DFT results

## C14H20O2 (P-1)
r2SCAN+rVV10 results
energy above hull: 87 meV/atom
cohesive energy: 4.69 eV/atom
density: 1.23 g/cm³

## RbTiF4 (P4/mbm)
r2SCAN+U results
electron mass (in the ab plane): 13 m_e
electron mass (along c): 23 m_e

## EuAgSb (P63/mmc)
r2SCAN+rVV10 results
volume: 26 Å³/atom
observed: volume = 27.03 Å³/atom (diffraction)

## HfSb2 (P4/nmm), (111) surface
r2SCAN+rVV10 results
surface energy: 0.8 J/m2

## ordered Cs<sub>0.4</sub>Na<sub>0.2</sub>Li<sub>0.4</sub>Br (C2/m, no. 12)
r²SCAN results
hole mass (harmonic mean over directions): 1.358 m_e

## V<sub>4</sub>TiMnO<sub>14</sub> (R-3, no. 148)
r2SCAN+U results
energy of formation: -2.4 eV/atom

## TcPuBa<sub>2</sub>O<sub>6</sub> (Fm-3m, no. 225)
r2SCAN shifted to the HSE06 gap results
onset of direct absorption at 10 per μm: 3.20 eV
direct absorption at 589 nm: 0.00 per μm
efficiency of an ideal solar cell 0.5 μm thick by direct absorption: 7.1 %

## Pd<sub>2</sub>Fe<sub>3</sub> (P4/mmm, no. 123)
r²SCAN results
mean Bader charge (Fe): 0.39 e
mean Bader charge (Pd): -0.59 e

## Na<sub>4</sub>Cl (R-3m, no. 166), (01-12)-oriented surface
r²SCAN results
work function: 2.6 eV

## NiZrSb (Pnma, no. 62)
r²SCAN results
unscreened plasma energy of free electrons: 2.80 eV
least unscreened plasma energy over polarisations: 2.40 eV
lowest plasmon: 17.95 eV
sunlight absorbed by an opaque piece: 50 %
daylight through a 10 nm film: 25 %
width of hyperbolic range: 0.00 eV

## BNbO4 (F-43m)
BLYP results
Poisson's ratio (Hill average): 0.370
longitudinal speed of sound in a polycrystal: 8.292 km/s
transverse speed of sound in a polycrystal: 3.765 km/s
elastic Debye temperature: 474.3 K

## Nd<sub>3</sub>S<sub>4</sub> (I-43d, no. 220)
r²SCAN results
electrons per atom (filled shells, Nd 5d): 2.0
electrons per atom (filled shells, S 3p): 4.7
band centre from the Fermi level (filled shells, S 3p): -4.79 eV